The electron affinity is 30 kJ/mol for uranium.